Computed values

HISS predicts that a 2D form of CaPS₃ in R-3, No. 148 (4 ML) has a calculated band gap of 4.4 eV. r2SCAN with HSE06 band edges gives a Li-for-Zn substitution (Li_Zn) in ordered Mg₀.₇₅Zn₀.₂₅O in P4/mmm, No. 123 (in the growth regime where the defect forms most readily) (remark: further charges may be stable) a formation energy with the Fermi level at midgap of -0.94 eV. r2SCAN+U gives Na₂CuFeO₄ in P2/m, No. 10 a distance to the convex hull of 30 meV/atom and a density of 4.61 g/cc. r²SCAN predicts that BaPd₃AsP in Cmcm, No. 63 has an ε2^inter(3 eV) of 9.8 and an ε2^inter(5 eV) of 6.3. r2SCAN+rVV10 gives the (111) surface of CaY2Se2S2 in P2/m (ending in S over CaY2Se2) a mean of the two principal surface stresses (tension positive) of 0.7 N/m. r²SCAN gives Mg₃Pd₁₂Cu in P4/mmm, No. 123 a real relative permittivity (n² − k²) at 633 nm of -9.0 and an optical dielectric constant (imaginary part, 633 nm) of 16. HSE06 gives CuFe₂(AsO₄)₂(OH)₂ in P-1, No. 2 a calculated band gap of 3.9 eV. MACE-MPA-0 (machine-learned potential) predicts that Co₂MnNiB₂ in Fmm2, No. 42 (sheared by +1.5% between the [001] and [100] axes) has a strain energy Es of 0.647 meV/atom and a shearing stress of 1.558 GPa. r2SCAN + spin-orbit coupling predicts that p-type transport in monoclinic TbO(OH) has a maximum power factor divided by relaxation time at 300 K of 8.0 ×10¹⁰ W/(m K² s), a maximum power factor divided by relaxation time at 600 K of 20 ×10¹⁰ W/(m K² s) and a maximum power factor divided by relaxation time at 900 K of 38 ×10¹⁰ W/(m K² s). r²SCAN predicts that YRh₂IrC in P4/mmm, No. 123 has a bare conduction-electron plasma energy Ep of 1.86 eV, a minimum Drude plasma frequency over polarization directions of 1.81 eV, a lowest plasmon energy of 13.36 eV, a solar absorptance αs (opaque) of 49 %, a VLT (10 nm film) of 20 % and a width of the hyperbolic region of 0.00 eV. Measurements on MgS (Fm-3m) find a highest zone-centre phonon of 240 cm⁻¹ (infrared spectroscopy). PBEsol predicts that MgS in P6₃mc, No. 186 (remark: without LO-TO splitting) has a highest phonon wavenumber at q = 0 (without LO–TO splitting) of 411 cm-1. r²SCAN gives YRuIrSi₂ in I-4m2, No. 119 a density of states at the Fermi energy including spin-orbit interaction of 0.30 per eV per atom and a cohesive energy including spin-orbit coupling of 6.28 eV per atom. r²SCAN gives ScZrGa in P63/mmc a N(EF) of 0.45 per eV per atom. r²SCAN predicts that MgGa2SiN4 in I-42m has a square root of the 1D mean-square displacement of N at 0 K of 4.8 pm, a square root of the 1D mean-square displacement of N at 300 K of 6.1 pm, a square root of the 1D mean-square displacement of Mg at 0 K of 4.8 pm, a square root of the 1D mean-square displacement of Mg at 300 K of 6.7 pm, a square root of the 1D mean-square displacement of Si at 0 K of 3.8 pm and a square root of the 1D mean-square displacement of Si at 300 K of 5.2 pm. r²SCAN predicts that C14 LuMg₂ has a resistivity ρ at 300 K of 25 μΩ-cm. r²SCAN gives ordered Hf₀.₅Zr₁.₅N in Amm2, No. 38 a calculated band gap of 0.0 eV. r²SCAN predicts that Cu2Au8Al in C2/m (remark: metallic, and in good metals electrons carry most of the heat) has a K/μ of 6.34, a longitudinal acoustic velocity of 3.36 km/s, a transverse elastic wave velocity vt of 1.21 km/s, an average elastic wave velocity vm of 1.38 km/s, a Debye temperature θD of 162 K and a minimum phonon thermal conductivity of 0.50 W m-1 K-1. r2SCAN+rVV10 gives Ca(OH)Cl·4H2O in P-1 a Cl quadrupolar coupling constant CQ (absolute value) of 2.73 MHz and a highest-frequency Cl NQR line of 1.56 MHz. r2SCAN with HSE06 band edges predicts that a S-for-F substitution (S_F) in rutile MgF₂ in P4₂/mnm, No. 136 (remark: further charges may be stable) has an emission FWHM at 300 K for hole capture in charge state -1 of 0.76 eV. PBEsol gives Fe₄Ti₂SiGe in P4/mmm, No. 123 (3:3 superlattice) (remark: doubtful: the gap is so narrow that the bands may be inverted) a direction-averaged hole mass mh (harmonic mean) of 0.301 m₀. HSE06 predicts that W on Ti's site in amorphous TiO2 (mean over sites) (remark: this method missed its lab check; a learned potential made the glass) has an unrelaxed charge transition level from E_VBM, +1 → +2 in the +1 geometry of 2.51 eV, a +1 → +2 charge transition level below the conduction band bottom, atoms fixed in the relaxed structure of charge state +1 of 1.72 eV, an unrelaxed charge transition level from E_VBM, 0 → +1 in the 0 geometry of 2.74 eV and a 0 → +1 charge transition level below the conduction band bottom, atoms fixed in the relaxed structure of charge state 0 of 1.50 eV. r²SCAN predicts that TiNb2 in I4/mmm has a formation energy from the elements of 0.1 eV per atom. r²SCAN predicts that CoNi₆Pt₅ in Immm, No. 71 has a Js of 0.68 T and a spin polarisation at the Fermi level of -68 %. r²SCAN predicts that Rb₄BaU₃O₁₂ in Im-3m, No. 229 has a Bader partial charge averaged over Rb sites of 0.86 e, a Bader partial charge averaged over Ba sites of 1.63 e, a Bader partial charge averaged over U sites of 2.98 e and a Bader partial charge averaged over O sites of -1.17 e.